Pt₄Ag in R3̄m, rhombohedral by r²SCAN -> formation enthalpy -0.01 eV per atom
SnS in P4/m, tetragonal by HSE -> theoretical direct band gap 1.34 eV, bandgap calculated with spin–orbit coupling (SOC) 1.19 eV, theoretical spin-orbit-corrected direct band-gap energy 1.33 eV [observed: SnS (orthorhombic puckered-layer (Pmcn), Pnma): smallest direct gap 1.28 eV (300 K, polarized reflection/transmission); SnS (orthorhombic, Pnma): band gap 1.08 eV (single crystal, 300 K, indirect, optical absorption)]
CuAuGa₂Se₄ in I4̄2m, tetragonal by r²SCAN -> shear elastic modulus 21.1 GPa, Young's modulus 57.1 GPa, Poisson's ratio σ 0.36, crystal density 6.42 g cm⁻³, hydrostatic bulk modulus 66.4 GPa, Ranganathan–Ostoja-Starzewski anisotropy index 0.29
rhombohedral Zr₃O(101̄1)/cubic Cu₃TaS₄(100) by r2SCAN+rVV10 with HSE06 band edges (remark: this method failed a lab check: a barrier's change between two metals on one substrate) -> n-SBH 1.00 eV, p-SBH 1.84 eV
Mn₆NiBi₂ in P6̄2m, hexagonal by HSE03 -> electronic density of states near the Fermi level (within about 0.2 eV) 0.190 states/eV per atom, largest atomic spin magnetic moment 4.477 μ_B
Al₃B₂N₃As₂ in R3m, rhombohedral by PET-MAD-S 1.6 (machine-learned potential) -> lowest zone-center optical phonon frequency (negative if imaginary) 48.51 1/cm
NdBi2O4Br in P4/mmm, Mg on Nd's site, in the growth that favours it most by r2SCAN with HSE06 band edges (remark: further charges may be stable) -> formation energy (EF = Eg/2) 1.68 eV
Ta₂SC in P6₃/mmc, hexagonal by PET-MAD-S 1.6 (machine-learned potential) -> atomic volume 13.7 Å³/atom
amorphous InSnGaZnOx (In:Sn:Ga:Zn = 84:6:5:5) by r2SCAN+rVV10 (remark: a learned potential made the glass) -> harmonic phonon specific heat at 500 K 0.424 kJ/(kg K), harmonic phonon specific heat at 600 K 0.435 kJ/(kg K)
C12H12CdI2N2 in C2/c by r2SCAN+rVV10 -> E_hull 136 meV/atom, crystal binding energy relative to isolated atoms 4.76 eV per atom, crystal density 2.58 g cm⁻³, formation energy with SOC -0.130 eV per atom
TlMnAsI₆ in P312, trigonal, neutral native I interstitial (Iᵢ), supercell of 27 atoms by vdW-DF2 -> net spin magnetization integrated over the cell 14 μ_B, largest atomic spin magnetic moment 4.222 μ_B
In₃As₂Sb in P3̄m1, trigonal, under uniaxial strain of +2.4% in the [0001] direction by r²SCAN -> strain averaged over the two transverse directions -0.691 %
ZrTaCo₂ in Amm2, orthorhombic by r²SCAN -> ε″ (interband, 0.5 eV) 46, ε″ (interband, 0.75 eV) 46, ε″ (interband, 1 eV) 40, ε″ (interband, 1.25 eV) 35, ε″ (interband, 1.5 eV) 31, ε″ (interband, 2 eV) 26
Cd2Mg2STe3 in P3m1 by vdW-DF3-opt1 -> atomic volume 31.0 Å³/atom
UOsB₄ in Cmmm, orthorhombic by r²SCAN -> size of the spin moment per uranium atom with spin-orbit interaction included 1.24 μ_B
Pd₅AuBi₄ in I4, tetragonal by r²SCAN (remark: elastically unstable) -> C11 140 GPa, C12 93.9 GPa, C13 85.5 GPa, C33 137 GPa, C44 -8.4 GPa, C66 19.0 GPa
KN₃ in R3̄m, rhombohedral by mBJ (remark: doubtful) -> harmonic average of the effective mass of holes over crystal directions 3.849 m₀
Sc₄Co₂Cu in R3̄m, rhombohedral by PBEsol+DMFT -> max. long-lived d moment (PM state) 0.052 μ_B, maximum equal-time d-shell moment 1.393 μ_B, quasiparticle mass enhancement factor m*/mb 1.064
orthorhombic HfSi₂(010)/HfO₂(010) (Pbca) interface by r2SCAN+rVV10 (remark: this method failed a lab check: work of separation) -> work of interfacial separation 2.48 J m-2
Cu₇S₄ in P1, triclinic by r²SCAN -> formation enthalpy -0.21 eV per atom
Y₂AuZn₄Ga₃ in P4̄m2, tetragonal by r²SCAN -> density of states at the Fermi level with spin-orbit coupling 0.31 per eV per atom
B2 SrO by B1WC -> theoretical band gap Eg 4.13 eV [observed: SrO (Fm-3m): band gap 5.7 eV]
Ba₅SnTe₆ in C2/m, monoclinic by r2SCAN+rVV10 (remark: without LO-TO splitting) -> top zone-centre optical mode 117 1/cm
Sr₅Ca₂Sn₃N₂ in Cmmm, orthorhombic by r²SCAN -> ρλ along the worst axis 617 ×10⁻¹⁶ Ω m²